DFT results

intermetallic Zr$_3$AgGa$_3$ in C2/m was studied in r2SCAN, where its field gradient Vzz (Ag) equals 5.41 ×10²¹ V/m² and its field gradient's asymmetry (Ag) equals 0.96. intermetallic Ti$_5$AgIn$_4$ in P4/mmm was studied in PET-OMat-S (machine-learned potential), where its lowest optical phonon at the zone centre (negative if imaginary) equals 48.53 cm⁻¹. intermetallic TaIrCu$_4$ in F-43m was studied in r2SCAN, where its volume equals 12.6 Å³ per atom. Within SevenNet-l3i5+D3(BJ) (machine-learned potential), CI$_3$F$_3$Si in C2/m (remark: doubtful: it relaxed to a cell whose proportions differ from the given one's by over 8%; without LO-TO splitting) is found to have a highest zone-center phonon of 1072 cm⁻¹. A neutral Ga antisite on the Ti site (GaTi) in intermetallic TiGa$_6$ in P6$_3$/mmc (supercell of 28 atoms) was studied in r2SCAN+D3(BJ)-ATM+SOC, where its density of states within about 0.4 eV of the Fermi level equals 0.334 states/eV per atom. Within r2SCAN, sodium osmium cadmium hydride (Na$_2$OsCdH$_6$) in P-3m1 is found to have an electron mass (in the ab plane) of 0.76 m_e and an electron mass (along c) of 0.70 m_e. Within r2SCAN, calcium scandium sulfide (CaSc$_3$S$_4$) in Cmmm is found to have a colour CIELAB (L*) of 69, a colour CIELAB (a*) of 15, a colour CIELAB (b*) of 74 and a colour CIELAB (C*) of 75. Within r2SCAN with HSE06 band edges, Cr on Cu's site in CuGeAsS in R3m (in the growth that favours it most) (remark: further charges may be stable) is found to have a formation energy with Fermi level at valence band top (charge +1) of 1.07 eV. GeMo7Si16O48 in P2 was studied in r2SCAN+U, where its volume equals 11.8 Å³ per atom. Within r2SCAN, cadmium zinc sulfide (CdZnS$_2$) in P-4m2 (T = 600 K) is found to have a cubic forces at classical thermal displacements percent of harmonic of 30, a four phonon percent of heat carrying phonons scattering of 36 and a tunnelling percent of conductivity of 2. YIrO4 in P21/c was studied in r2SCAN, where its electron effective mass equals 2.70 electron masses. silver scandium sulfide (AgScS$_2$) in P-3m1 was studied in r2SCAN with spin–orbit coupling (remark: The undoped crystal's own electrons and holes change the coefficient by 10 μV/K or more up to 10¹⁸ per cm³ at 900 K, and the second set's often at heavier doping and lower temperature too. Those values hang on the gap, and on giving electrons and holes the same relaxation time. r2SCAN usually makes a gap too narrow. HSE06 gives these bands a gap of 1.91 eV), where its undoped Seebeck coefficient (a, 900 K) equals 9 μV/K and its undoped Seebeck coefficient (c, 900 K) equals 426 μV/K. Within MACE-MPA-0 (a learned potential that was trained on PBE), at its own relaxed structure and not DFT's, D019 yttrium trialuminide is found to have a formation energy of -0.44 eV per atom. Experiment gives it a formation enthalpy of -0.481 eV per atom (at 298 K, by high-temperature Calvet calorimetry). titanium iridium germanide (Ti$_3$Ir$_2$Ge$_3$) in P-62m was studied in r2SCAN, where its field gradient Vzz (Ti) equals 5.62 ×10²¹ V/m², its field gradient's asymmetry (Ti) equals 0.17, its quadrupole coupling size (Ti) equals 33.5 MHz, its highest NQR line (Ti) equals 7.17 MHz, its field gradient Vzz (Ge) equals -9.26 ×10²¹ V/m² and its field gradient's asymmetry (Ge) equals 0.74. Within r2SCAN+U, Mo$_3$O$_4$(PO$_4$)$_3$ in P-1 is found to have an energy above hull of 15 meV/atom and a density of 3.52 g/cm³. intermetallic Ag$_2$Cd in C2/c was studied in r2SCAN, where its density equals 9.99 g/cm³, its energy above competing phases equals 1 meV/atom, its cohesive energy equals 2.32 eV/atom and its states at Fermi level equals 0.27 per eV per atom. C2H2BF3IN in P21/c was studied in r2SCAN+rVV10, where its energy above hull equals 244 meV/atom, its cohesive energy equals 4.69 eV/atom, its density equals 2.83 g/cm³ and its formation energy with spin-orbit coupling equals -1.161 eV/atom. sodium silver iron sulfide (NaAgFe$_2$S$_4$) in I-4 was studied in HSE06, where its calculated band gap equals 2.02 eV. Within r2SCAN, intermetallic Sr$_3$Ir$_4$Al$_4$ in I-43m is found to have a states at Fermi level with spin-orbit coupling of 0.54 per eV per atom. Within r2SCAN, intermetallic Nb$_2$RuIr$_3$(010) surface in Cmmm is found to have a work function of 4.92 eV. a Tl(0001)/TiSi(210) (FeB type) stack was studied in r2SCAN+rVV10, where its work of separation equals 1.17 J/m², its work of adhesion (at most twice the metal's surface energy) equals 0.94 J/m², its contact angle equals 0 degrees and its spacing equals 2.36 Å. RbTlBr4 in Pnna was studied in r2SCAN+rVV10, where its mean Bader basin volume (Rb) equals 28.1 Å³, its mean Bader basin volume (Tl) equals 23.8 Å³ and its mean Bader basin volume (Br) equals 41.5 Å³. Within r2SCAN+rVV10, KAuI$_2$Br in I4/mmm is found to have a calculated band gap of 0.38 eV. A F–La defect pair (FO–LaHf) in monoclinic hafnium(IV) oxide was studied in r2SCAN, where its binding energy (positive if they attract) (F_O(+1) + La_Hf(0) → F_O–La_Hf(+1)) equals 0.32 eV, its binding energy (positive if they attract) (F_O(+1) + La_Hf(-1) → F_O–La_Hf(0)) equals 0.51 eV and its binding energy (positive if they attract) (F_O(-1) + La_Hf(-1) → F_O–La_Hf(-2)) equals 0.51 eV. BaRh2GeP in I4mm was studied in r2SCAN, where its interband ε2 (0.5 eV) equals 25, its interband ε2 (0.75 eV) equals 17, its interband ε2 (1 eV) equals 17, its interband ε2 (1.25 eV) equals 17, its interband ε2 (1.5 eV) equals 15 and its interband ε2 (2 eV) equals 14. Ca2Ag3TaO6 in C2/m (at 600 K) was studied in r2SCAN, where its median free path (heat carriers) equals 9.2 nm, its median speed (heat carriers) equals 2.6 km/s and its median lifetime (heat carriers) equals 3.8 ps. Within r2SCAN, orthorhombic Ca$_3$AsN is found to have a mean phonon frequency (Ca) of 185 cm-1, a mean phonon frequency (As) of 114 cm-1 and a mean phonon frequency (N) of 400 cm-1. Within r2SCAN, oxygen dissolved at low concentration in thorium carbide (Th$_2$C) in P-3m1 is found to have a heat of solution of O on C's site of -5.04 eV, a heat of solution of O on C's site at saturation of 1.25 eV and a change of volume by one atom of O on C's site of -3.2 Å³. Cu$_3$O$_2$(AsF$_6$) in C2/m was studied in r2SCAN+U+rVV10, where its plasma frequency equals 0.47 eV, its rms Fermi velocity equals 1.76 ×10⁵ m/s, its resistivity times mean free path equals 488 ×10⁻¹⁶ Ω m², its lowest plasma frequency equals 0.17 eV, its highest plasma frequency equals 0.64 eV and its resistivity times mean free path along best axis equals 277 ×10⁻¹⁶ Ω m². Ba$_3$Co$_3$(TeO$_6$)(PO$_4$)$_2$ in P321 was studied in r2SCAN+U, where its quadrupole coupling size (Co) equals 58.8 MHz, its highest NQR line (Co) equals 12.5 MHz, its field gradient Vzz (P) equals -1.02 ×10²¹ V/m², its field gradient's asymmetry (P) equals 0.01, its field gradient Vzz (Te) equals -1.15 ×10²¹ V/m² and its field gradient's asymmetry (Te) equals 0.00. potassium lithium manganese bromide (K$_2$LiMnBr$_5$) in Cmc2$_1$ was studied in r2SCAN+U+rVV10, where its nearest neighbours (Li–Br) equals 2.49 Å, its nearest neighbours (Mn–Br) equals 2.50 Å and its nearest neighbours (K–Br) equals 3.21 Å. α-germanium(II) selenide was studied in r2SCAN+rVV10, where its bulk modulus equals 29 GPa. Experimentally, it has a bulk modulus of 37.9 GPa.